Calculations on FrAlBr$_{4}$ in Pnma, orthorhombic with r2SCAN+rVV10 yield an energy above hull (E$_{hull}$) of 0.0 meV atom⁻¹, a theoretical density of 4.22 g/cm³ and a heat of formation with spin-orbit effects included of -1.607 eV per atom.
With DFT-r2SCAN, we obtain for TlScS$_{2}$ in P6$_{3}$/mmc, hexagonal a phonon thermal conductivity κ$_{ph}$ in the direction where it is highest, from the Boltzmann equation with r2SCAN at room temperature of 2.91 W m-1 K-1 and a relative increase in r²SCAN κ$_{lat}$ at room temperature on removing phonon-isotope scattering of 0.39 %.
With DFT-r2SCAN, we obtain for In2MoO6 in P42/mnm a phonon free energy at 50 K of 64 meV atom⁻¹, a phonon free energy at 100 K of 63 meV atom⁻¹, a phonon free energy at 200 K of 53 meV atom⁻¹, a phonon free energy at 298 K of 36 meV atom⁻¹, a phonon free energy at 600 K of -52 meV atom⁻¹ and a phonon free energy at 1000 K of -226 meV atom⁻¹.
Calculations on LaPd2GeSb in P4/nmm with DFT-r2SCAN yield a K$_{0}$ of 110 GPa.
With r2SCAN + spin-orbit coupling, we obtain for electrons in the conduction band of K$_{2}$AlF$_{5}$ in P4/mmm, tetragonal a Seebeck coefficient (1e+18 cm⁻³ doping, 300 K) of -437 μV/K, a Seebeck coefficient (1e+19 cm⁻³ doping, 300 K) of -244 μV/K and a Seebeck coefficient (1e+20 cm⁻³ doping, 300 K) of -86 μV/K.
With DFT-r2SCAN, we obtain for MgS in R3m (at 600 K) a percentage ratio of third-order to harmonic forces under classical thermal sampling of 29, a percent of heat-carrying phonon scattering due to four-phonon processes of 23 and a tunnelling contribution as a percentage of thermal conductivity of 3.
With r2SCAN+rVV10, we obtain for TaSb$_{2}$(10$\bar{1}$) with a Pd$_{3}$Sn(111) overlayer an interface separation energy of 1.69 J/m², a closest atomic contact across the interface of 2.53 Å and a junction contact potential of -0.05 eV.
With r2SCAN+rVV10 with HSE06 band edges, we obtain for PtTe(0001) deposited on hexagonal BN(0001) (remark: this method failed a lab check: a barrier's change between two metals on one substrate) an electron injection barrier of 3.32 eV and a hole injection barrier of 2.20 eV.
Calculations on NiS$_{2}$O$_{6}$ in R3, rhombohedral with r2SCAN+U+rVV10 yield a ⟨μ$_{spin}$(Ni)⟩ including induced moments of 2 μB.
Calculations on a film of hexagonal BN(0001) on CaTe(100) with r2SCAN+rVV10 with HSE06 band edges yield a valence band offset (film relative to the substrate) of -2.14 eV and a conduction band offset (film relative to the substrate) of 1.35 eV.
Calculations on Bi2MgPtO6 in P21/c with DFT-r2SCAN yield a static dielectric constant ε$_{0}$ of 27.0.
With DFT-r2SCAN, we obtain for SrNi2S3 in P41212 a cell volume per atom of 20.1 Å3/atom.
With DFT-r2SCAN, we obtain for Zr$_{3}$Ni$_{4}$Sb$_{4}$ in I$\bar{4}$2m, tetragonal a minimum Zr–Ni interatomic distance of 2.57 Å and a minimum Ni–Sb interatomic distance of 2.59 Å.
With r2SCAN+rVV10, we obtain for Ba$_{2}$Ge in Pnma, orthorhombic a cell volume per atom of 38.1 Å3/atom. In the lab, it shows a volume of 38.42 Å³/atom (diffraction).
Calculations on C16H10N2O3 in P-1 with r2SCAN+rVV10 yield a 2p-projected electron count per N site in the occupied bands of 3.2 and an occupied N 2p band center relative to the valence band maximum of -4.85 eV.
Calculations on PtCu$_{3}$ in P4/nmm, tetragonal ((001)-plane biaxial strain: -1.2%) with TM yield a DOS within ~0.2 eV of E$_{F}$ of 0.507 states/eV per atom.
Calculations on Rb2BiScTe4 in P2/m with r2SCAN shifted to the HSE06 gap + spin-orbit coupling yield a refractive index at 589 nm nearly normal to the ab plane of 3.19, a refractive index at 589 nm for light polarized along b of 3.83 and a RI at 589 nm (vibration direction 5° from a) of 4.72.
Calculations on MgIn$_{6}$Bi$_{2}$ in C2/c, monoclinic with r2SCAN+rVV10 yield a V$_{zz}$(Mg) of -1.18 ×10²¹ V/m², a magnesium electric field gradient (EFG) asymmetry parameter of 0.93, an unsigned quadrupole coupling constant (QCC) of Mg of 5.66 MHz, a highest nuclear quadrupole resonance frequency of magnesium of 1.51 MHz, a V$_{zz}$(Bi) of -27.5 ×10²¹ V/m² and a bismuth electric field gradient (EFG) asymmetry parameter of 0.37.
With r2SCAN+rVV10 with HSE06 band edges, we obtain for a film of CaI$_{2}$(0001) on GdNbO$_{4}$(22$\bar{1}$) (remark: 4f levels left out) a valence band offset (film relative to the substrate) of 1.17 eV and a conduction band offset (film relative to the substrate) of 0.263 eV.
Calculations on CdAs$_{2}$O$_{6}$ in P$\bar{3}$1m, trigonal with DFT-HSE06 yield a calculated direct band gap of 4.64 eV.
Calculations on Mg2Si in Fm-3m (-1.2% uniaxial strain along [001]) with DFT-HSE06 yield a calculated minimum direct energy gap of 2.541 eV, an E(ε) − E(0) of 1.152 meV atom⁻¹ and a uniaxial stress (+ tensile, − compressive) of -1.450 GPa. In experiments on unstrained Mg2Si (Fm-3m), the smallest direct gap is 2.17 eV (roughly, at 77 K, by reflectivity).
Calculations on Ca$_{6}$PuO$_{8}$ in Fm$\bar{3}$m, cubic with DFT-r2SCAN yield an abs(m$_{spin}$) on Pu (SOC) of 3.40 μB and a total spin magnetic moment with spin-orbit coupling of 3.86 μB per formula unit.
With a dielectric-dependent hybrid + spin-orbit coupling, we obtain for the interface of NaSbO$_{3}$ with NaTaO$_{3}$ on SrTiO$_{3}$(001) (remark: this method failed a lab check: barrier for electrons) a conduction band offset (second layer relative to the first layer) of 1.51 eV.
Calculations on the 2D heterostructure CH/PtS$_{2}$ with HSE06 with r2SCAN's spin-orbit shift yield a calculated band gap of the bottom layer of 2.62 eV and a calculated band gap of the top layer of 4.32 eV.